Calculated properties

Crystal; Space group; Functional; Theoretical lowest direct bandgap [eV]; Theoretical band gap including spin-orbit coupling [eV]; Crystal density [g/cc]; Energy relative to the most stable decomposition products [meV per atom]; measured
WMoS4; Pmma; HSE06+D3; 1.97; 1.20; 6.76; -2; "Mo0.5W0.5S2 (alloy, 2H, P63/mmc): smallest direct gap = 1.94 eV (80 K, reflectance spectroscopy); WMoS4 (alloy, P63/mmc): band gap = 1.4 eV (photoluminescence at ambient conditions)"